Computed values

Crystal & Space group & Case & experiment & Method & Remark & Result \\
\hline
schiavinatoite (NbBO$_4$) & - & - & - & r2SCAN & - & isochoric specific heat at 298 K 0.530 J/(g K) \\
ZrMo$_2$O$_8$ & C2/m, No. 12 & - & bulk modulus = 19.1 GPa (δ); ZrMo2O8 (monoclinic, C2/c): density = 4.771 g/cm³ (powder, X-ray density, X-ray diffraction) & r2SCAN+rVV10 & - & shear modulus 27.6 GPa; Young's modulus 63.9 GPa; Poisson ratio 0.16; density 4.35 g/cm³; hydrostatic bulk modulus 20.7 GPa; universal anisotropy index 3.5 \\
ScNiAs & P6$_3$mc, No. 186 & - & - & r2SCAN & - & formation energy -1.06 eV per atom \\
K$_3$AcNb$_2$O$_8$ & P$\bar{3}$m1, No. 164 & - & - & r2SCAN & - & hole mass (in the ab plane) 12 m_e; hole mass (along c) 4.3 m_e \\
HgIn$_4$P$_5$ & I$\bar{4}$, No. 82 & - & - & r2SCAN+rVV10 & - & theoretical band gap 0.00 eV \\
(100)-oriented Ti$_3$SnO$_8$ surface & Cmmm, No. 65 & - & - & r2SCAN+rVV10 & edges about 0.5 eV deeper on a face of like energy & surface semilocal ionisation energy 7.30 eV; surface semilocal electron affinity 5.11 eV \\
Ba$_2$Ga$_2$TaNbO$_{10}$ & P$\bar{1}$, No. 2 & (001) in-plane biaxial strain of -1.2% & - & PBEsol & - & theoretical smallest direct gap 3.289 eV \\
RbPuSnCl$_6$ & P312, No. 149 & - & - & r2SCAN+rVV10 shifted to the HSE06 gap & - & onset of direct absorption at 1 per μm 4.81 eV; theoretical onset above band gap 1.37 eV; onset of direct absorption at 10 per μm 5.97 eV; direct absorption at 589 nm 0.00 per μm; efficiency of an ideal solar cell 0.5 μm thick by direct absorption 0.2 % \\
SrTi(BO$_3$)$_2$ & R$\bar{3}$, No. 148 & hole transport & - & r2SCAN+SOC & - & highest power factor over relaxation time (300 K) 23 ×10¹⁰ W/(m K² s); highest power factor over relaxation time (600 K) 31 ×10¹⁰ W/(m K² s); highest power factor over relaxation time (900 K) 29 ×10¹⁰ W/(m K² s) \\
RbRa$_2$AtO$_6$ & R$\bar{3}$, No. 148 & - & - & r2SCAN shifted to the HSE06 gap & - & onset of direct absorption at 1 per μm 3.49 eV; theoretical onset above band gap 0.54 eV; onset of direct absorption at 10 per μm 4.19 eV; direct absorption at 589 nm 0.00 per μm; efficiency of an ideal solar cell 0.5 μm thick by direct absorption 1.2 % \\
TaReTe4 & Amm2 & - & - & r2SCAN+rVV10 & - & density of states within about 0.4 eV of the Fermi level 0.628 states/eV per atom; energy relative to the Pmmn order 122.5 meV/atom \\
ZrTe$_5$ & Cmcm, No. 63 & - & - & vdW-DF3-opt2 & - & formation energy -0.48 eV per atom \\
MgZnNiMnTi$_4$O$_{12}$ & P1, No. 1 & - & - & r2SCAN+U & - & elastic constant (C45) -2.3 GPa; elastic constant (C46) 1.1 GPa; elastic constant (C56) -17.6 GPa \\
NiN$_2$Se$_2$ & C2/m, No. 12 & hole transport & - & HSE06+SOC & - & Seebeck coefficient at 600 K (doping 1e+19 per cm³) 108 μV/K; Seebeck coefficient at 600 K (doping 1e+20 per cm³) 131 μV/K; Seebeck coefficient at 600 K (doping 1e+21 per cm³) 32 μV/K \\
LaOF(001)/LaAsTe(001) interface & - & - & - & r2SCAN+rVV10 with HSE06 band edges & - & valence offset (film less substrate) -3.60 eV; conduction offset (film less substrate) 2.34 eV \\
KBa$_2$V$_2$F$_{11}$ & C2/m, No. 12 & - & - & r2SCAN+U & - & quadrupole coupling size (Ba) 14.0 MHz; highest NQR line (Ba) 7.05 MHz; field gradient Vzz (V) -10.2 ×10²¹ V/m²; field gradient's asymmetry (V) 0.01; quadrupole coupling size (V) 12.8 MHz; highest NQR line (V) 2.74 MHz \\
PbSi$_2$O$_6$ & P$\bar{3}$1m, No. 162 & - & - & PBE0 & - & magnetic moment 0.00 μB per atom \\
Mn$_3$VS$_6$ & R3, No. 146 & - & - & r2SCAN+SOC & - & spin magnetisation 0.92 T \\
CoPd$_9$Cu$_2$ & P4/mmm, No. 123 & - & - & r2SCAN & - & states at the Fermi level per eV per atom of its element (Co 3d) 0.61; states at the Fermi level per eV per atom of its element (Pd 4d) 0.97; states at the Fermi level per eV per atom of its element (Cu 3d) 0.16 \\
Li$_4$CoFe$_3$(PO$_4$)$_4$ & Pm, No. 6 & - & - & HSE06 & - & theoretical least direct gap 3.52 eV \\
Li$_8$CoO$_5$F & P1, No. 1 & - & - & r2SCAN+U & - & energy above hull 53 meV/atom; density 2.52 g/cm³ \\
Be15SnSi16As32 & I-4 & - & - & r2SCANh & - & formation energy -0.26 eV per atom \\
Zr$_2$CoAs$_2$ & P6$_3$/mmc, No. 194 & - & - & HSE06 & doubtful: it includes the strain energy of another functional's geometry & formation energy -1.11 eV per atom \\
Sc$_2$IrCu & Fm$\bar{3}$m, No. 225 & - & - & r2SCAN & - & states at Fermi level with spin-orbit coupling 0.47 per eV per atom; cohesive energy with spin-orbit coupling 5.31 eV/atom \\
CsZnF3 & P63/mmc & - & - & r2SCAN & - & energy above hull 18 meV/atom; cohesive energy 3.73 eV/atom; density 4.73 g/cm³ \\
MnCo2Ge & Fm-3m & - & saturation moment per atom = 1.245 μB (5 K, SQUID magnetometry) & LDA & - & magnetic moment 1.25 μB per atom \\
PbPtI$_6$ & C2/m, No. 12 & - & - & r2SCAN+rVV10 & - & nearest neighbours (Pt–I) 2.70 Å; nearest neighbours (Pb–I) 3.22 Å \\
RaTi(PO$_4$)$_2$ & C2/m, No. 12 & - & - & r2SCAN & - & electron effective mass 3.00 electron masses \\
Sr4NpN4 & C2/m & - & - & r2SCAN+rVV10 & - & sizes of spin moments (with spin-orbit coupling, Np) 0.95 μB \\
Mg$_2$SiO$_4$ & Cmc2$_1$, No. 36 & O-site F, Wyckoff position 4a (0, 0.45, 0.98) & - & r2SCAN with HSE06 band edges & - & unpaired electrons (charge +1) 0.00; unpaired electrons (charge 0) 1; unpaired electrons (charge -1) 0.00 \\
TaNi$_4$P$_2$ & P4$_2$/mnm, No. 136 & - & - & r2SCAN & - & colour CIELAB (L*) 74; colour CIELAB (a*) 1; colour CIELAB (b*) 4; colour CIELAB (C*) 4 \\
LiSnAs & R$\bar{3}$m, No. 166 & (10$\bar{1}$0) in-plane biaxial strain of -3% & - & SOGGA & - & lowest optical phonon at the zone centre (negative if imaginary) 69.10 cm⁻¹ \\